First-principles data

PBEsol predicts that monoclinic Pb5Se7 (lead selenide) in C2/m, monoclinic has a lowest zone-center optical phonon frequency (negative if imaginary) of -25.94 cm^-1.

r²SCAN+D3(BJ) predicts that BaAgPO4 in I-4 has a hole conductivity effective mass (directional harmonic mean) of 6.058 m0.

r²SCAN+rVV10 gives monoclinic PbN2I2 in C2/m, monoclinic a CB effective mass m_n* within the layers of 0.29 m0, a conduction-band density-of-states effective mass of 0.89 m0, an effective DOS N_c (T = 300 K) of 2.1e+19 cm^-3, an energy separation between the two lowest conduction bands of 0.72 eV, a hole effective mass m_h* of 2.0 m0 and a hole eff. mass (in-plane) of 1.4 m0.

r2SCAN gives the (001) surface of Sc4SiS2 in Cmcm (ending in half a plane of Sc over S, Sc and ScSi) an outward relaxation of surface Sc atoms relative to the slab center of -0.61 Å.

r2SCAN gives the (110) surface of SrRh2 in Fd-3m (ending in SrRh over Rh and, on the other side, ending in Rh over SrRh) an average surface formation energy of 1.50 J m⁻² and a mean direction-averaged surface stress (tensile positive) of 0.9 N/m.

r²SCAN+rVV10 gives tetragonal PuNBr in P4/nmm, tetragonal a formation energy from the elements of -1.8 eV/atom.

r²SCAN+rVV10 predicts that copper(I) chloride (110) grown on BST50(110) [perovskite (100)] has a W_sep of 0.670 J m⁻², a shortest interfacial contact distance of 1.82 Å and an interface dipole of 2.64 eV.

r2SCAN gives hexagonal intermetallic SrPd2Cu3 in P6/mmm, hexagonal a mean atomic volume of 17 A^3/atom.

r²SCAN+rVV10 predicts that Fm-3m CaS(100) on Fm-3m BaO(100) has a W_sep of 0.927 J m⁻², a shortest interfacial contact distance of 2.65 Å and an interface dipole of 2.31 eV.

r²SCAN+U gives a neutral Cl-site vacancy in orthorhombic Mn2PO4Cl in Pna2_1, orthorhombic (Cl-rich) a net moment change of 1 μB.

r²SCAN+rVV10 with HSE06 band edges predicts that the hexagonal cadmium selenide (11-20)/CsAuCl3(001) heterojunction has a ΔE_v (CdSe relative to CsAuCl3) of -0.07 eV and a ΔE_c (CdSe relative to CsAuCl3) of 0.55 eV.

r2SCAN predicts that a (110)-oriented surface of cubic Mg4P6ON12 in I-43m, cubic (terminated by a half layer of P, with 2 N beneath) has an outward relaxation of surface P atoms relative to the slab center of -0.43 Å.

r2SCAN gives Mg2HfSn in P4/mmm a N(E_F) including spin-orbit coupling of 0.42 per eV per atom.

PET-OMat-S+D3(BJ) (machine-learned potential) predicts that Sr4Te3 in R-3m (at 1.5 GPa) has a lowest zone-center optical phonon frequency (negative if imaginary) of 43.33 cm^-1.

r2SCAN predicts that orthorhombic AuYGeS3 in Pnma, orthorhombic has an E_hull of 113 meV/atom, an E_coh of 4.42 eV/atom, a calculated density of 5.59 g/cm3 and a formation energy per atom including spin-orbit coupling of -1.036 eV/atom.

r2SCAN predicts that trigonal La2GeH2 in P-3m1, trigonal (temperature: 300) has a four-phonon contribution to the total scattering rate of heat-carrying phonons at 300 K (BTE, r2SCAN) of 8.0 % and a thermal-conductivity-weighted median phonon mean free path at 300 K from r2SCAN BTE calculations of 26.7 nm.

PBEsol gives orthorhombic intermetallic Ta6W5Mo in Immm, orthorhombic a formation energy from the elements of -0.1 eV/atom.

r2SCAN gives full-Heusler MnRh2Sb in Fm-3m, cubic a formation energy from the elements of -0.5 eV/atom.

r²SCAN+rVV10 gives orthorhombic PbSn3Se4 (lead tin selenide) in Cmmm, orthorhombic a total solar absorptance of an opaque surface of 43 %, a visible light transmission (VLT) through a 10 nm film of 10 %, a spectral extent of optical hyperbolicity of 0.00 eV and an average interband ε₂ between 800 and 2500 nm of 16.

HSE06 gives tetragonal AgLaAsF in P4/nmm, tetragonal a computed smallest direct gap of 0.48 eV, a computed band gap with SOC of 0.30 eV and a computed minimum vertical band gap in the presence of SOC of 0.37 eV.

r2SCAN gives an isolated Cr impurity in γ-Al12Mg17 (remark: it replaces Mg) a ΔH_soln (at solute saturation) of 1.14 eV, a solute-induced volume change of -8.2 Å³ per solute atom and a μ_solute of 3.7 μB.

r2SCAN gives trigonal Sr3Zn2In2Ge4 (strontium zinc indium germanide) in P-3m1, trigonal a d_NN(Zn–Ge) of 2.55 Å, a d_NN(In–Ge) of 2.69 Å and a d_NN(Sr–Ge) of 3.21 Å.

r2SCAN gives tetragonal ThOSe in P4/nmm, tetragonal a mean atomic volume of 19 A^3/atom. In experiments on ThOSe (P4/nmm), the volume is 19.10 Å³/atom (diffraction).

r2SCAN gives La3Al3Ge2 in Cmcm an average net Bader charge per La atom of 1.31 e and an average net Bader charge per Ge atom of -2.17 e.